Computed values

Pr3Re2N6 (I4/mmm)
functional: r2SCAN
remark: 4f moments left out
magnetic moment per atom: 0.0 μB/atom

AgTaSiO5 (C2/c)
functional: HSE06
magnetic moment per atom: 0.0 μB/atom

Li2Au2Ni (Pmmn), 2 + 2 superlattice
functional: PBEsol
remark: doubtful
magnetic moment per atom: 0.0 μB/atom

PdUGe (P-62m)
functional: PBEsol
magnetic moment per atom: 0.8 μB/atom

FeLaSrBaO₆ (F-43m)
functional: PBEsol
remark: not the ground state
magnetic moment per atom: 0.3 μB/atom

Au₅Ti (Cmmm)
functional: BLYP
magnetic moment per atom: 0.1 μB/atom

AlCuCo₂ (Fm-3m)
functional: r2SCAN+SOC
magnetic moment per atom: 0.5 μB/atom

W₇Cs₁₆O₂₉ (P1)
functional: r2SCAN
magnetic moment per atom: 0.0 μB/atom

YCoSiN (P4/nmm)
functional: r2SCAN
magnetic moment per atom: 0.0 μB/atom

delafossite CuFeO2 (R-3m)
functional: BEEF-vdW
magnetic moment per atom: 1.2 μB/atom
measured: saturation moment per atom 1.25 μB (delafossite, rhombohedral, powder, in a saturating field, 8 K, pulsed-field magnetization)

VTl₆Br₈ (Fm-3m)
functional: r2SCAN+U+rVV10
magnetic moment per atom: 0.0 μB/atom

Mo₃Li₂S₄ (P-1)
functional: r2SCAN
magnetic moment per atom: 0.0 μB/atom